First-principles data

Task: estimate the GW (G₀W₀@PBE) result for monoclinic Ge$_{3}$O$_{8}$Si [No. 10] (under biaxial strain of +2% in the (100) plane, other dimensions fixed).
Answer: calculated band gap 3.86 eV

Task: estimate the GW (G₀W₀@PBE) result for rhombohedral O$_{2}$RbTl [No. 166].
Answer: calculated band gap 1.79 eV

Task: estimate the DFT-HSE06 result for LuSF [P4/nmm].
Answer: calculated band gap 2.33 eV

Task: estimate the PBE+D3 result for InAl2N3 [P3m1] (+1.5% biaxial strain in the (0001) plane).
Answer: calculated band gap 1.26 eV

Task: estimate the DFT-HSE06 result for Cs2PtI5 [P4/mmm].
Answer: calculated band gap 0.94 eV

Task: estimate the DFT-HSE06 result for monoclinic Lu$_{3}$O$_{6}$Rh [No. 14].
Answer: calculated band gap 3.72 eV

Q: What does DFT-HSE06 give for monoclinic lead(II,IV) oxide [No. 12]?
A: The calculated band gap is 2.11 eV.
Measurements on Pb3O4 (red lead, P42/mbc) find a band gap of 2.25 eV.

Task: estimate the G0W0 with spin-orbit coupling result for rhombohedral potassium hexafluoroaurate [No. 148].
Answer: calculated band gap 6.29 eV

Task: estimate the r²SCAN+rVV10 result for NiPO4 [C2/c].
Answer: calculated band gap 0.00 eV

Task: estimate the DFT-PBE result for orthorhombic CaO$_{5}$Sc$_{2}$Y [No. 63].
Answer: calculated band gap 0.00 eV

Q: What does G0W0 with spin-orbit coupling give for cubic Cs$_{2}$O$_{3}$Sn$_{2}$ [No. 221]?
A: The calculated band gap is 3.33 eV.

Task: estimate the DFT-HSE06 result for triclinic NaIO$_{3}$·H$_{2}$O [No. 1].
Answer: calculated band gap 4.65 eV

Task: estimate the DFT-HSE06 result for tetragonal AsBi$_{2}$O$_{8}$Ta [No. 82].
Answer: calculated band gap 4.61 eV

Q: What does MS2 give for rock-salt RbH [Fm-3m]?
A: The calculated band gap is 3.46 eV.
When it is measured, the band gap is 4.91 eV (powder, optical transmission).

Q: What does r²SCAN+rVV10 give for tetragonal AgBaO$_{2}$ [No. 123]?
A: The calculated band gap is 0.00 eV.

Q: What does HSE06@PBE give for fluorite-type mercury(II) fluoride (-2.4% axial strain along [111] at fixed cross-section)?
A: The calculated band gap is 2.88 eV.

Q: What does PBE+D3 give for tetragonal HgMgS$_{2}$ [No. 115] (+2% (001) biaxial strain)?
A: The calculated band gap is 1.35 eV.

Task: estimate the DFT-HSE06 result for Cs2BaOsO6 [Fm-3m].
Answer: calculated band gap 2.28 eV

Q: What does DFT-HSE06 give for Hg3Se2Br2 [P-4m2]?
A: The calculated band gap is 0.82 eV.
Measurements on Hg3Se2Br2 (C2/m) find a band gap of 2.22 eV (direct).

Task: estimate the DFT-HSE06 result for O3-NaCrO2 [R-3m].
Answer: calculated band gap 4.91 eV

Task: estimate the DFT-HSE06 result for monoclinic AuI$_{4}$Li [No. 14].
Answer: calculated band gap 1.18 eV

Task: estimate the DFT-HSE06 result for rhombohedral Cl$_{3}$NaPb [No. 148].
Answer: calculated band gap 4.47 eV

Task: estimate the DFT-r2SCAN result for orthorhombic BaMgSi$_{2}$Sr [No. 38].
Answer: calculated band gap 0.00 eV

Q: What does DFT-HSE06 give for orthorhombic germanium difluoride [No. 19]?
A: The calculated band gap is 5.19 eV.